Calculated properties

[an optimally tuned hybrid (PBE-based, with a spin-orbit correction)] CaInBr3 (Cmcm): calculated smallest vertical gap minus fundamental gap at the optimally tuned hybrid level = 0.28 eV
[DFT-r2SCAN] BaCoN (P42/mmc): ρ_calc = 6.15 g/cm³, E_coh = 4.31 eV atom⁻¹, total DOS at the Fermi energy = 0.339 per eV per atom
[DFT-r2SCAN] TiVNiAl7 (I4/mmm), no spin: ρ_calc = 4.00 g/cm³, E_coh = 4.34 eV atom⁻¹, total DOS at the Fermi energy = 0.259 per eV per atom
[DFT-r2SCAN] C15 CaNi2 (Fd-3m): hyperbolic bandwidth = 0.00 eV, chroma C* = 12, L* = 80, CIE a* = -2, b* = 12, minimum plasma frequency over polarization directions = 3.30 eV
[DFT-PBEsol] W2Ta (I4/mmm): density of states within about 0.2 eV of the Fermi energy = 0.383 states/eV per atom, avg. Fermi velocity vF = 8.227 10⁵ m/s, polarization-averaged intraband plasma energy = 6.911 eV, ħω_p,ab = 7.104 eV, bare c-axis plasma frequency ωp,c = 6.508 eV, direction-averaged ρλ = 9.635 10⁻¹⁶ Ω m²
[PET-OMAD-S (machine-learned potential)] face-centered cubic platinum, gallium at a substitutional site, 1 out of 27: substitution energy E_sub = -1.79 eV
[r2SCAN, of the electrons alone, at long wavelengths] BiCl2F (Pnma): n_max − n_min = 0.303, refractive index n = 2.155
[DFT (LDA)] diamond cubic silicon: volume per atom = 19.7 Å³/atom; vs experiment: volume = 20.02 Å³/atom (diffraction)
[r2SCAN+rVV10] YAgS2 (R-3m): magnetic moment = 0.00 Bohr magnetons per atom
[DFT-r2SCAN] Pt4Si (P4/nmm): ρ_calc = 17.45 g/cm³, E_coh = 5.96 eV atom⁻¹, total DOS at the Fermi energy = 0.45 per eV per atom
[DFT-r2SCAN] Hf2MnFe3 (P63/mmc): magnetic moment = 1.20 Bohr magnetons per atom
[DFT-r2SCAN] pyrite-type RuS2 (Pa-3): electronic part of the relative permittivity (εel) = 14.48, lowest optical phonon frequency at Γ = 176 1/cm, frequency of the highest optical mode at the Γ point (LO–TO splitting included) = 430 1/cm, inverse effective dielectric constant (1/ε∞ − 1/ε_0) = 0.0121
[PBEsol with the coupling to phonons] Ti3HgC (Pm-3m): electronic specific heat coefficient γ = 11.71 mJ/(mol K²)
[DFT-r2SCAN] Ni3Al7 (Im-3m): volume per atom = 14.3 Å³/atom
[DFT (LDA)] delta-TiCu (P4/mmm) (remark: doubtful: it includes the strain energy of another functional's geometry): formation enthalpy = -0.08 eV atom⁻¹; vs experiment: TiCu (P4/nmm): formation enthalpy = -22.2 kJ/mol (powder, calorimetry)
[r2SCAN, averaged at 300 K] LiTlO (Pmmn): ⟨mh*⟩ = 1.02 m₀
[DFT-r2SCAN] Y5Mg (R32): formation enthalpy = 0.03 eV atom⁻¹
[DFT-r2SCAN] LiGe2N3 (Cc): magnetic moment = 0.00 Bohr magnetons per atom
[DFT-r2SCAN] RuIrSi2 (P4/mmm): volume per atom = 12.9 Å³/atom
[DFT-r2SCAN] CsAgBr3 (Pm-3m): ρ_calc = 5.01 g/cm³
[DFT-PBEsol] KYGe4 (R-3m): phonon-limited resistivity along the most conductive direction at 300 K = 33.28 μΩ-cm, maximum-to-minimum directional resistivity ratio = 16.89, Ziman resistivity ρe-ph at T = 77 K = 7.90 μΩ-cm, phonon-limited temperature coefficient of resistivity α (300 K) = 0.36 % per K, Drude transport lifetime τtr at T = 300 K = 16.2 fs, DFT-PBEsol intraband plasma frequency = 2.50 eV
[r2SCANh] silver difluoride (Cmce): calculated Eg^dir = 2.19 eV, ρ_calc = 5.84 g/cm³; vs experiment: AgF2 (Pbca): density = 5.942 g/cm³ (293 K); AgF2 (alpha-AgF2, Pbca): band gap = 2.2 eV (ceramic, spectroscopic ellipsometry)
[rev-vdW-DF2] CNOF5 (P1): magnetic moment = 0.00 Bohr magnetons per atom
[DFT-r2SCAN] Ca2GaSn (Amm2): magnetic moment = 0.00 Bohr magnetons per atom